formula  symmetry  system  measured  theory  remark  result
Ba2CaAl2O6  R-3m  temperature: 600  -  r²SCAN  -  lattice thermal conductivity along c at 600 K by the Boltzmann equation in r2SCAN 1.10 W/(m K)
rock-salt CoO  Fm-3m  -  static permittivity 13 (295 K, IR reflectance fit)  B3LYP  -  static permittivity 15.8
LiCaYF6  P3  -  -  PET-MAD-S 1.6 (machine-learned potential)  -  lowest optical phonon at the zone centre (negative if imaginary) 150.1 cm⁻¹
MnCoGa  I4mm  -  -  LDA  -  net moment 1.23 μB per atom
Lu2NS  P6_3/mmc  -  -  r²SCAN  -  states at the Fermi level per eV per atom of its element (Lu 5d) 0.57; states at the Fermi level per eV per atom of its element (Lu 4f) 0.004; states at the Fermi level per eV per atom of its element (N 2p) 0.058; states at the Fermi level per eV per atom of its element (S 3p) 0.060
TaNbMn2  P4/mmm  -  -  BEEF-vdW  -  elastic constant C13 120.0 GPa; elastic constant C33 446.1 GPa; elastic constant C44 79.89 GPa; Poisson's ratio (Hill average) 0.298; longitudinal speed of sound in a polycrystal 5.799 km/s; transverse speed of sound in a polycrystal 3.108 km/s
VPd4Au3  I4/mmm  -  -  r²SCAN  -  elastic constant (C11) 210 GPa; elastic constant (C12) 138 GPa; elastic constant (C13) 150 GPa; elastic constant (C33) 215 GPa; elastic constant (C44) 70.3 GPa; elastic constant (C66) 64.0 GPa
W5Si3(100) deposited on WSi2(001)  -  -  -  r²SCAN+rVV10  -  work of separation 2.94 J/m²; shortest distance across 2.29 Å; contact potential -0.0865 eV
V3Sn  Pm-3n  -  -  r²SCAN + spin-orbit coupling  -  orbital moments (spins along [1 −1 −1], V) -0.018 μB; orbital moments (spins along [110], V) -0.019 μB
CrClBr2  C2/m  nanosheet, 2-layer  -  LAK  -  largest spin moment on one atom 3.003 μB
γ-WO3  -  -  formation enthalpy -842.9 kJ/mol  vdW-DF3-opt2  -  energy of formation -2.31 eV per atom
Zr4CuN2  Cmcm  -  -  r²SCAN  -  energy of formation -1.24 eV per atom
AuPt2Sn  P4/mmm  -  -  r²SCAN  -  volume 17.0 Å³ per atom
InVO4  Pbcn  -  -  r²SCAN  -  electronic permittivity by r2SCAN 6.05
Fe2P-type Pd2Ge  -  -  -  PBEsol with the coupling to phonons  -  Sommerfeld coefficient γ 1.94 mJ/(mol K²)
high-temperature La2WO6  -  oxygen interstitial (O_{i}), defect formation energy minimized over growth conditions  -  r²SCAN with HSE06 band edges  further charges may be stable  formation energy with Fermi level at valence band top (charge +3) -1.10 eV; formation energy with Fermi level at valence band top (charge +2) -0.19 eV; formation energy with Fermi level at valence band top (charge +1) 0.69 eV; formation energy with Fermi level at valence band top (charge 0) 2.09 eV; formation energy with Fermi level at valence band top (charge -1) 3.83 eV
Ni2PdPt  Pmmm  -  -  r²SCAN  -  energy of formation -0.05 eV per atom
MnNi14Ge  P4/mmm  -  -  r²SCAN  -  resistivity times mean free path along worst axis 10.9 ×10⁻¹⁶ Ω m²; spin polarisation of current 64 %
Sc2Co3Ru  R-3m  -  -  r²SCAN  -  magnetisation 0.60 T; spin polarisation at Fermi level -54 %
Y0.83Si0.17O0.74N0.56 glass  -  -  -  r²SCAN+rVV10  a learned potential made the glass; this method failed its lab check; its conductivities tend to be low  Allen-Feldman thermal conductivity at 300 K 0.855 W/(m K); thermal diffusivity at 300 K 0.391 mm²/s
Ba2NiPtO6  P-3m1  hole transport  -  r²SCAN+U + spin-orbit coupling  The undoped crystal's own electrons and holes change the coefficient by 10 μV/K or more up to 10¹⁹ per cm³ at 900 K, and the second set's often at heavier doping and lower temperature too. Those values, of which some even have their sign reversed, hang on the gap, and on giving electrons and holes the same relaxation time. HSE06 gives these bands a gap of 2.47 eV; The holes are so heavy that they may hop rather than move in bands, which the calculation assumes  highest power factor over relaxation time (300 K) 8.9 ×10¹⁰ W/(m K² s); highest power factor over relaxation time (600 K) 7.8 ×10¹⁰ W/(m K² s); highest power factor over relaxation time (900 K) 7.3 ×10¹⁰ W/(m K² s)
amorphous Nb51Ti49 oxide  -  -  -  r²SCAN+rVV10  a learned potential made the glass  harmonic heat capacity (100 K) 0.215 J/(g K); harmonic heat capacity (150 K) 0.337 J/(g K); harmonic heat capacity (200 K) 0.432 J/(g K); harmonic heat capacity (250 K) 0.504 J/(g K); harmonic heat capacity (300 K) 0.557 J/(g K); harmonic heat capacity (400 K) 0.627 J/(g K)
Sr9Ni7O21  R-3c  -  -  r²SCAN+U  -  elastic constant (C11) 189 GPa; elastic constant (C12) 61.7 GPa; elastic constant (C13) 73.1 GPa; elastic constant (C33) 278 GPa; elastic constant (C44) 50.3 GPa; elastic constant (C14) -0.3 GPa
Li2CaPbCl6  R3  -  -  PET-OMAD-S (machine-learned potential)  -  volume 23.4 Å³ per atom
Sc2TiNbGe2  P-4m2  biaxial ε∥ = +1.5%, (001) plane  -  PET-OMAD-S (machine-learned potential)  -  energy relative to the unstrained cell 4.759 meV/atom; mean in-plane stress, positive in tension 2.735 GPa
SrPtTeO6  P312  -  -  r²SCAN shifted to the HSE06 gap  -  refractive index at 589 nm (across c) 2.11; refractive index at 589 nm (along c) 1.93
LiCd3Co4Mn8S16  P-4m2  double counting: fixed, kelvin: 600  -  r²SCAN+DMFT at 600 K with a fixed double counting, paramagnetic  -  paramagnet's gap by DMFT 0.0 eV; paramagnet's largest lasting local moment along one axis by DMFT 4.36 μB; largest instantaneous local moment along one axis by DMFT 4.43 μB
HfTiBi4  I422  -  -  r²SCAN+rVV10  -  electrons per atom (filled shells, Hf 5d) 3.2; band centre from the Fermi level (filled shells, Hf 5d) -2.35 eV; electrons per atom (filled shells, Ti 3d) 2.9; band centre from the Fermi level (filled shells, Ti 3d) -1.52 eV; electrons per atom (filled shells, Bi 6s) 1.8; band centre from the Fermi level (filled shells, Bi 6s) -11.27 eV
Nb2MoCu  P4/mmm  -  -  HSE06  -  density of states within about 0.4 eV of the Fermi level 0.611 states/eV per atom
InAl2B2As5  P1  ordered Cm structure with 37% unlike-atom pairs  -  HSE06  -  volume 19.7 Å³ per atom
Rb2NaLiS2  P-4m2  -  -  SevenNet-l3i5 (machine-learned potential)  -  lowest optical phonon at the zone centre (negative if imaginary) 61.43 cm⁻¹
Sc2Rh2Zn  Immm  -  -  r²SCAN  -  field gradient Vzz (Zn) 9.86 ×10²¹ V/m²; field gradient's asymmetry (Zn) 0.49; quadrupole coupling size (Zn) 29.1 MHz; highest NQR line (Zn) 8.37 MHz